DFT results

Task: estimate the r2SCAN + SOC result for NaTaSb2O8 (Cmmm, #65).
Answer: valence spin splitting 0.00 meV, valence spin splitting coefficient α 0.00 eV Å, conduction spin splitting 0.00 meV and conduction spin splitting coefficient α 0.00 eV Å

Q: What does DFT (PBEsol) give for 4H-copper (P6_3/mmc, #194) (remark: doubtful)?
A: The mean Fermi velocity is 9.657 10⁵ m/s.

Q: What does r2SCAN meta-GGA give for K2ZrTaO6 (Fm-3m, #225)?
A: The volume is 13.7 Å³ per atom.

Q: What does r2SCAN meta-GGA give for Li8IrO6 (R-3, #148)?
A: The Curie Weiss temperature is -7.3 K.

Q: What does r2SCAN meta-GGA give for Sc2IrGa2 (P4/mbm, #127)?
A: The states at Fermi level with spin-orbit coupling is 0.50 per eV per atom.

Task: estimate the SCAN result for Sc substituting for Al in A15 Mo3Al (Pm-3n) (1 in 8) (remark: doubtful: it includes the strain energy of another functional's geometry).
Answer: substitution energy 1.96 eV

Task: estimate the r2SCAN meta-GGA result for Rh14IrZn (Amm2, #38).
Answer: states at the Fermi level per eV per atom of its element (Rh 4d) 1.26, states at the Fermi level per eV per atom of its element (Ir 5d) 1.02 and states at the Fermi level per eV per atom of its element (Zn 3d) 0.024

Task: estimate the HSE06 hybrid DFT result for AlRhO3 (R3m, #160).
Answer: computed band gap 3.83 eV

Q: What does r2SCAN meta-GGA give for Sc4RhAu2Ga (R-3m, #166) (under 3 GPa pressure)?
A: The lattice constant a is 4.693 Å, the lattice constant c is 22.88 Å, the density is 8.521 g/cm³, the mean distance to the nearest neighbour is 2.808 Å, the shortest distance from Au to its first shell of neighbours is 2.804 Å and the longest distance from Au to its first shell of neighbours is 3.384 Å.

Q: What does DFT (PBEsol) give for wolframite-type indium orthoniobate (+1.6% uniaxial deformation along [100])?
A: The volume is 12.1 Å³ per atom.
In the lab, unstrained InNbO4 (P2/c) shows a volume of 11.96 Å³/atom (diffraction).

Q: What does r2SCAN meta-GGA give for the (100) facet of FeB-type YPt (Pnma, #62) (Pt termination above Y)?
A: The tensile surface stress averaged over directions is 1.1 N/m.

Q: What does HSE06+D3 give for Ga4TeSe3 (Cm, #8)?
A: The energy relative to the Pm order is -3.303 meV/atom.

Task: estimate the r2SCAN+rVV10 with HSE06 band edges result for an interstitial hydrogen atom in 2H-tungsten(IV) selenide (optimal growth conditions for forming the defect).
Answer: formation energy with Fermi level at valence band top (charge +1) 0.94 eV, formation energy with Fermi level at valence band top (charge 0) 2.11 eV and formation energy with Fermi level at valence band top (charge -1) 3.56 eV

Q: What does r2SCAN meta-GGA give for a neutral calcium monovacancy in Ca3Cu2Al7 (R-3m, #166) (Wyckoff position 6c at (0, 0, 0.14), Ca-rich limit)?
A: The defect formation energy is 2.31 eV.

Task: estimate the r2SCAN+rVV10 result for Na2HfTe3 (C2/m).
Answer: energy of formation -1.09 eV per atom

Task: estimate the r2SCAN meta-GGA result for Ti2V2GeSi (P4mm, #99) (remark: elastically unstable).
Answer: density 5.63 g/cm³